Calculated properties

ThPd<sub>4</sub>Pt<sub>8</sub> in I4/mmm, No. 139; r2SCAN meta-GGA; average volume per atom 16.6 Å^3/atom
Rb<sub>2</sub>KInBr<sub>4</sub> in P2/m, No. 10; r2SCAN0+SOC; average volume per atom 38.8 Å^3/atom
ε-Ag<sub>3</sub>Sn in Pmmn, No. 59, under biaxial strain of +2% in the (001) plane; r2SCAN meta-GGA; average volume per atom 19.2 Å^3/atom; vs measured: unstrained Ag3Sn (Pmmn): volume = 18.49 Å³/atom (diffraction)
Sr<sub>3</sub>Li<sub>2</sub>Fe<sub>2</sub>O<sub>5</sub>Se<sub>2</sub> in I4/mmm, No. 139; DFT (PBEsol); average volume per atom 14.8 Å^3/atom